Task: estimate the r²SCAN+U+rVV10 result for BiCrO4 in P2/c.
Answer: net spin moment 0.17 μB/atom

Q: What does r²SCAN give for NaLiMnSe2 in No. 156?
A: The net spin moment is 0.00 μB/atom.

Q: What does r²SCAN+U+rVV10 give for RbNaFeBr4 in No. 4?
A: The net spin moment is 0.00 μB/atom.

Task: estimate the r²SCAN result for V4Rh5Cu in P4/mmm.
Answer: net spin moment 0.00 μB/atom

Task: estimate the r²SCAN result for La2FePt3Si4 in No. 115.
Answer: net spin moment 0.00 μB/atom

Task: estimate the r²SCAN+rVV10 result for NaYbS2 in R-3m.
Answer: net spin moment 0.00 μB/atom
Experiment gives NaYbS2 (R-3m) a saturation moment per atom of 0.4 μB (in a saturating field, in the basal plane, high-field magnetization).

Q: What does r²SCAN+rVV10 give for Cs3Pa3ZrTe8 in R-3m?
A: The net spin moment is 0.00 μB/atom.

Q: What does r²SCAN+U give for K3Mn2O8 in No. 166 (remark: the magnetic order is undecided)?
A: The net spin moment is 0.08 μB/atom.